First-principles data

We ran r2SCAN on Na4AsH (I4_1/a) and found that its net spin moment is 0.00 μB per atom.
When Sr2Ni3F12 (R-3) is calculated with r2SCAN+U, the ρ_calc is 4.33 g/cc and the E_hull (compound itself excluded from the hull) is 18 meV per atom.
We ran r2SCAN on AgAl (P-3m1) and found that its average Fermi velocity is 8.532 10⁵ m/s.
We ran PBEsol on the strained Ru/Ni3/Re1/Ag1 heterostructure (ε = +2.5%) and found that its E_strain (magnet + cap) is 2.33 J/m2.
When MnCrO3 (Pbcn) is calculated with r2SCAN, the computed band gap is 1.14 eV.
We ran the Bethe-Salpeter equation (on r2SCAN's bands) on CeAc2O4F2 (P-3m1) and found that its S_1 exciton binding energy (BSE) is 0.991 eV, its splitting between the lowest singlet and the lowest bright exciton is 13 meV, its first bright exciton's total oscillator strength is 0.44 per nm³, its f_osc (first bright exciton, optimal polarization) is 0.7 per nm³ and its singlet–triplet energy gap ΔE_ST is 175.3 meV.
We ran r2SCAN on AlReO4 (C2/m) and found that its atomic volume is 9.7 Å³ per atom.
When TiIrAl (I4mm) is calculated with r2SCAN, the bulk modulus B_0 is 179 GPa.
We ran SCAN on EuSiSb2 (P3m1) (remark: doubtful) and found that its D(E) averaged from about 0.2 eV below to about 0.2 eV above E_F is 0.675 states/eV per atom and its DOS spin polarization near E_F is 38.30 %.
Experiment gives PtGe (Pnma) a volume of 16.14 Å³/atom (diffraction). We ran r2SCAN on PtGe (P63mc) and found that its atomic volume is 18.1 Å³ per atom.
When tetragonal cesium superoxide is calculated with PBE+D3, the D(E) averaged from about 0.2 eV below to about 0.2 eV above E_F is 2.297 states/eV per atom, the average Fermi velocity is 0.793 10⁵ m/s, the shear modulus (VRH average) is 6.15 GPa, the isotropic Young's modulus in the Voigt–Reuss–Hill (VRH) scheme is 16.36 GPa, the single-crystal elastic constant C11 is 25.92 GPa and the single-crystal elastic constant C12 is 17.83 GPa.
We ran PBEsol on MgBe2N2 (P-3m1) (+0.5% uniaxial strain along [0001]) and found that its lowest zone-center optical phonon frequency (negative if imaginary) is 318.9 cm^-1, its mean phonon thermal conductivity κ_ph at a temperature of 300 K is 39.72 W m⁻¹ K⁻¹, its lattice thermal conductivity perpendicular to the c axis at room temperature is 46.06 W m⁻¹ K⁻¹, its c-axis lattice thermal conductivity at room temperature is 27.05 W m⁻¹ K⁻¹ and its average lattice thermal conductivity of the isotopically pure crystal at room temperature is 41.63 W m⁻¹ K⁻¹.
When CrB3S6 (P63/m) is calculated with r2SCAN, the ρ_calc is 2.33 g/cc, the E_hull (compound itself excluded from the hull) is 26 meV per atom and the cohesive energy is 4.58 eV/atom.
When Ba9P4Br6 (C2/m) is calculated with r2SCAN, the atomic volume is 39.6 Å³ per atom.
When Li2CaSnSe4 (I-42m) is calculated with r2SCAN, the formation energy per atom is -1.25 eV/atom.
We ran linear response in PBEsol on LiTc2Rh3 (P-6m2) and found that its dimensionless e-ph coupling constant is 0.60.